According to r2SCAN+U, CsMnP₆O₁₈ in No. 2 has a nearest neighbours (P–O) of 1.45 Å, a nearest neighbours (Mn–O) of 1.87 Å and a nearest neighbours (Cs–O) of 3.08 Å.
According to r2SCAN+rVV10 shifted to the HSE06 gap, K₃YBi₂Se₆ in No. 12 has a refractive index at long wavelengths of 2.71, an electronic permittivity of 7.36, a refractive index at 589 nm of 3.04, a birefringence at long wavelengths of 0.262, a birefringence at 589 nm of 0.413 and an onset of direct absorption at 1 per μm of 2.93 eV.
At the r2SCAN+rVV10 level, antimony-121 Mössbauer spectra of Ag₂BiSbTe₄ in No. 119 shows an isomer shift against InSb (Sb) of -4.81 mm/s, a quadrupole coupling (Sb) of -2.86 mm/s, a field gradient Vzz (Sb) of 6.53 ×10²¹ V/m² and a field gradient's asymmetry (Sb) of 0.00.
According to HSE, monoclinic Ga₂S₃ (+1.2% biaxial strain in the (001) plane) has a calculated smallest direct gap of 2.977 eV, a hole mass (harmonic mean over directions) of 0.935 m_e, an energy relative to the unstrained cell of 0.184 meV/atom and a mean in-plane stress, positive in tension of 0.510 GPa. As measured, unstrained Ga2S3 (Cc) has a band gap of 3.2 eV.
At the r²SCAN level, ZnSe in No. 160 (at 300 K) shows a lattice thermal conductivity within one 100 nm grain (a) of 7.5 W/(m K), a lattice thermal conductivity within one 100 nm grain (b) of 7.5 W/(m K) and a lattice thermal conductivity within one 100 nm grain (c) of 6.3 W/(m K).
According to r2SCAN+rVV10, Ti₂GaN in No. 194 (partner: Zn(0001)) has a work of adhesion to Zn(0001) by r2SCAN+rVV10 of 3.36 J/m² and a wetting ratio with Zn(0001) by r2SCAN+rVV10 of 2.82.
According to r²SCAN, PdPtTeO₆ in No. 163 (at 600 K) has a median free path (heat carriers) of 34 nm, a median speed (heat carriers) of 2.7 km/s and a median lifetime (heat carriers) of 12 ps.
According to r²SCAN, the (001) surface plane of Ga₂VO₄ in No. 74 (terminated by 2 O over 2 V and, on the other side, terminated by Ga over Ga₂O₄) has a mean surface energy of 0.96 J/m² and a mean tensile surface stress averaged over directions of 1.3 N/m.
According to r2SCAN with HSE06 band edges, Mg vacancy in Sr2MgUO6 in P21/c (in the growth that favours it most) (remark: further charges may be stable) has a formation energy with Fermi level in mid gap of 2.74 eV.
According to GGA-PBEsol, the (210) surface plane of HfNb₄Sb₄ in No. 87 has a work function of 4.58 eV.
According to GGA-PBEsol, Cu₃Al in No. 139 has a calculated band gap of 0.00 eV.
According to r2SCAN+rVV10, Cs₂RbAcBr₆ in No. 14 has an energy above hull of 54 meV/atom, a cohesive energy of 3.66 eV/atom, a density of 4.03 g/cm³ and a formation energy with spin-orbit coupling of -2.147 eV/atom.
According to r²SCAN, Sr₂₁La₆O₂₆ in No. 44 has a density of 5.50 g/cm³, an energy above competing phases of 71 meV/atom, a cohesive energy of 5.43 eV/atom and a states at Fermi level of 0.06 per eV per atom.
According to r²SCAN, Sc₃IrC₄ in No. 12 has a volume of 11.6 Å³/atom. When Sc3IrC4 (C2/m) is measured, the volume is 11.57 Å³/atom (diffraction).
At the r2SCAN+rVV10 level, Fm-3m Na2S(110) on P-3m1 Cs2PtC2(10-10) shows a work of separation of 0.228 J/m², a shortest distance across of 2.54 Å and an interface dipole of 1.08 eV.
At the GGA-PBEsol level, Ba₂CaMgN₈ in No. 5 shows a volume of 15.5 Å³/atom.
At the r2SCAN+rVV10 level, Rb₂TiPoSe₂ in No. 12 shows an energy above hull of 21 meV/atom, a cohesive energy of 3.65 eV/atom, a density of 4.36 g/cm³ and a formation energy with spin-orbit coupling of -1.220 eV/atom.
According to r²SCAN, Y₅Pd₂Al₄ in No. 55 has an interband ε2 (0.5 eV) of 69, an interband ε2 (0.75 eV) of 39, an interband ε2 (1 eV) of 32, an interband ε2 (1.25 eV) of 28, an interband ε2 (1.5 eV) of 25 and an interband ε2 (2 eV) of 19.
According to r²SCAN, Li₃GaSiO₅ in No. 33 has a highest phonon frequency of 1080 cm-1, a highest longitudinal phonon frequency at gamma of 1080 cm-1, a mean phonon frequency of 456 cm-1, a Debye temperature of the mean phonon frequency of 874 K, a widest phonon gap of 47 cm-1 and a zero point energy of 84.7 meV/atom.
At the r²SCAN level, Ca₂GaSbO₆ in No. 14 (at 300 K) shows a frequency below which heat is carried in 100 nm grains (50%) of 102 cm-1 and a frequency below which heat is carried in 100 nm grains (90%) of 300 cm-1.
At the r²SCAN level, Sr3Cu2Al9 in Immm shows an interband ε2 (0.5 eV) of 47, an interband ε2 (0.75 eV) of 45, an interband ε2 (1 eV) of 42, an interband ε2 (1.25 eV) of 31, an interband ε2 (1.5 eV) of 22 and an interband ε2 (2 eV) of 23.
According to r²SCAN, La(H₂PO₂)₃ in No. 2 has an electrons per atom (filled shells, La 5d) of 1.1, a band centre from the valence band top (filled shells, La 5d) of -3.29 eV, an electrons per atom (filled shells, La 4f) of 0.2, a band centre from the valence band top (filled shells, La 4f) of -2.16 eV, an electrons per atom (filled shells, H 1s) of 1.0 and a band centre from the valence band top (filled shells, H 1s) of -3.95 eV.
At the r2SCAN+U level, Mg₃₀NiCoO₃₂ in No. 123 shows a field gradient Vzz (Ni) of 0.106 ×10²¹ V/m², a field gradient's asymmetry (Ni) of 0.00, a quadrupole coupling size (Ni) of 0.417 MHz, a highest NQR line (Ni) of 0.209 MHz, a field gradient Vzz (Co) of 10.7 ×10²¹ V/m² and a field gradient's asymmetry (Co) of 0.02.
At the HSE level, C₁₅H₁₇N₃O₄S in No. 4 shows a calculated band gap of 3.91 eV.
At the r²SCAN level, CaLaPdSi₃ in No. 69 shows a shear modulus of 54.5 GPa, a Young's modulus of 135 GPa, a Poisson ratio of 0.24, a density of 4.77 g/cm³, a hydrostatic bulk modulus of 84.3 GPa and a universal anisotropy index of 0.43.
According to HSE06+SOC, Sb₂TeS₂ in No. 160 has a undoped conductivity over relaxation time (600 K) of 0.0081 ×10¹⁸ per Ω m s and a undoped conductivity over relaxation time (900 K) of 0.14 ×10¹⁸ per Ω m s.
At the r2SCAN+rVV10 level, PdNiGe in No. 129 (-1% uniaxial strain along [001]) shows a density of states within about 0.2 eV of the Fermi level of 0.156 states/eV per atom, an energy relative to the unstrained cell of 0.907 meV/atom and a uniaxial stress, positive in tension of -2.234 GPa.
At the r2SCAN+SOC level, CaPb₂O₂Cl₂ in No. 12 shows a r2SCAN gap with the coupling of 2.75 eV.
According to EV93, In₄TeSe₂S in No. 6 (remark: doubtful) has a mean electronic relative permittivity of 6.955 and a long-wavelength refractive index (mean over directions) of 2.637.
At the MS-PBEl level, Cu2Ag in P63/mmc shows a density of states within about 0.2 eV of the Fermi level of 0.259 states/eV per atom.
At the HSE level, KAg₂SbS₄ in No. 121 shows an energy of formation of -0.47 eV/atom.
At the r2SCAN+rVV10 level, C14H15ClO2S in P-1 shows an energy above hull of 193 meV/atom, a cohesive energy of 4.79 eV/atom and a density of 1.53 g/cm³.